Computed values

Within HSE06, K5CdF8 (I-4) is found to have a calculated band gap in one spin channel of 7.32 eV.
Within r²SCAN, Al3RhLa2 (R-3m, rhombohedral) is found to have an Im ε_inter at ħω = 0.5 eV of 70, an Im ε_inter at ħω = 0.75 eV of 51, an Im ε_inter at ħω = 1 eV of 51, an Im ε_inter at ħω = 1.25 eV of 40, an Im ε_inter at ħω = 1.5 eV of 36 and an Im ε_inter at ħω = 2 eV of 22.
Within HSE06, UMnTl2Te4 (P2/m, monoclinic) is found to have a calculated minimum direct band gap of 0.94 eV.
Cd2Cs2PSb (P4mm, tetragonal) was studied in PET-OMat-S (machine-learned potential), where its elastic tensor component C44 equals 9.13 GPa, its maximum zone-centre phonon frequency ω_max of the modelled cell equals 195.9 1/cm, its Poisson's ratio (Hill) equals 0.223, its polycrystalline P-wave velocity equals 2.434 km s⁻¹, its polycrystalline transverse sound velocity equals 1.454 km s⁻¹ and its elastic Debye temperature θD equals 146.9 K.
CB electrons in ZrAs2O7 (C2/c, monoclinic) was studied in HSE06 with spin–orbit coupling, where its S at carrier concentration 1e+18 cm⁻³ and T = 900 K equals -711 μV K⁻¹, its S at carrier concentration 1e+19 cm⁻³ and T = 900 K equals -513 μV K⁻¹, its S at carrier concentration 1e+20 cm⁻³ and T = 900 K equals -316 μV K⁻¹ and its S at carrier concentration 1e+21 cm⁻³ and T = 900 K equals -128 μV K⁻¹.
orthorhombic AgF2 was studied in HSE06, where its calculated electronic band gap equals 2.58 eV. When it is measured, the band gap is 2.2 eV (alpha-AgF2, ceramic, spectroscopic ellipsometry).
Within HSE06, RuLaRa2O6 (Fm-3m, cubic) is found to have a calculated electronic band gap of 2.35 eV.
Within r2SCAN+SOC, Ru3Ta (I4/mmm, tetragonal) (at the lattice parameters of WRu3) is found to have a D(E) averaged from about 0.2 eV below to about 0.2 eV above EF of 0.949 states/eV per atom and a Fermi velocity averaged over the Fermi surface of 4.736 10⁵ m/s.
Si2N2O (Cmc21, orthorhombic) (+1.6% (100) biaxial strain) was studied in PBEsol (remark: without LO-TO splitting), where its highest-frequency Γ mode without LO–TO splitting equals 1059 1/cm.
Within r²SCAN, Hf4NiGe4 (C2/m) is found to have a 400–700 nm absorption cross section per volume of a sphere in water in the small-particle limit of 13 μm²/μm³ and a 700–1350 nm absorption cross section per volume of a sphere in water in the small-particle limit of 5.1 μm²/μm³.
Al4Fe5Gd (Pmmm, orthorhombic) (double counting: fixed, bands: r2scan, kelvin: 600) was studied in r2SCAN+DMFT at 600 K with a fixed double counting, where its relative DMFT spectral weight of the magnetic ions at the poorer gap edge (taken as 0 for no gap or a gap set by a wide band) equals 0.00 %.
Within r²SCAN, Cr4MgCu2S8 (R-3m, rhombohedral) is found to have a bulk elastic modulus of 97 GPa.
Within HSE12s, GaCuPt2 (P4/mmm, tetragonal) is found to have a lowest ω_opt(Γ) (< 0 if imaginary) of 96.96 1/cm.
Within HSE06, AgHg2BSe4 (I-4) (+0.8% biaxial strain in the (001) plane) is found to have an average volume per atom of 24.2 Å^3/atom.
Within r²SCAN, Co2Pt2NiAl5 (Amm2) is found to have a bulk elastic modulus of 183 GPa.
Within r²SCAN, Zn3MgCd2Te6 (P1, triclinic) is found to have a heat of formation of -0.64 eV atom⁻¹.
Ir2SnP (P21/c) was studied in r²SCAN, where its bulk elastic modulus equals 115 GPa.
Within r²SCAN, ZnIr2V (P4/mmm, tetragonal) is found to have a stiffness coefficient c11 of 447 GPa, a stiffness coefficient c12 of 113 GPa, a stiffness coefficient c13 of 209 GPa, a stiffness coefficient c33 of 285 GPa, a stiffness coefficient c44 of 136 GPa and a stiffness coefficient c66 of 96.8 GPa.
Within r2SCAN+rVV10, GaP(110) [F-43m]/LiF(100) [Fm-3m], coincidence cell 2 is found to have a work per unit area to separate the interface into two free surfaces of 0.217 J m⁻², a d_min (film–substrate) of 2.01 Å and an interfacial dipole of 1.32 eV.
An O_i-O_i pair in ZrHfO4 (Pc, monoclinic) (modeled as an ordered alloy) was studied in HSE06, where its E_bind for neutral defects (energy cost of separating the pair) equals 0.15 eV.
SiO2 (P6322) (-2.4% uniaxial strain along [11-20], other dimensions held) was studied in DSH, where its calculated electronic band gap equals 10.59 eV. When unstrained SiO2 (quartz, P3121) is measured, the band gap is 9.0 eV (approximate).
Ba8PtSi2O14 (C2/m) was studied in r²SCAN, where its average volume per atom equals 16.9 Å^3/atom.
Within r2SCAN+SOC, Sc3Pt2Mg (P4/mmm) is found to have an average volume per atom of 19.2 Å^3/atom.
Within r²SCAN, MgS (R3m) (remark: signs depend on the cell's orientation) is found to have an electronic EO coefficient r33^el of -0.07 pm/V, an electronic EO coefficient r13^el of 0.19 pm/V, an electronic EO coefficient r51^el of 0.19 pm/V and an electronic EO coefficient r22^el of -0.12 pm/V.
Within r²SCAN, PdZnO3 (R-3, rhombohedral) (T = 300 K) is found to have a third-order anharmonic force in classically sampled thermal configurations as a percent of the harmonic force of 14, a percentage share of four-phonon interactions in the scattering of heat-conducting phonons of 10 and a wave-like tunneling share of κL in percent of 2.
Ru2VO5 (P1) was studied in r2SCAN+U, where its net magnetic moment μ equals 0.00 μB per atom.
V5Si (R-3m, rhombohedral) was studied in r²SCAN (remark: doubtful: the cells may differ in a second way, such as a distortion that only some of them made, so their differences needn't come from the stated change), where its lowest ω_opt(Γ) (< 0 if imaginary) equals 110.6 1/cm.
Within r²SCAN, Ta on AlAs(110) is found to have a γ_int of 0.806 J m⁻².
Within r²SCAN, BiMg5 (Pmmn, orthorhombic) is found to have a NN Mg–Mg separation of 3.12 Å and a dNN(Mg–Bi) of 3.23 Å.
A neutral C interstitial in Sc2As (P-62m) (27-atom cell) was studied in r²SCAN, where its greatest distance moved by any host atom equals 0.700 Å.
NS2O (P-1, triclinic) (at 2 GPa) was studied in HSE06+D3(BJ) (remark: without LO-TO splitting), where its highest-frequency Γ mode without LO–TO splitting equals 1251 1/cm.
Within r2SCAN+rVV10, La4PTe2S (P2/m) is found to have an average volume per atom of 29.9 Å^3/atom.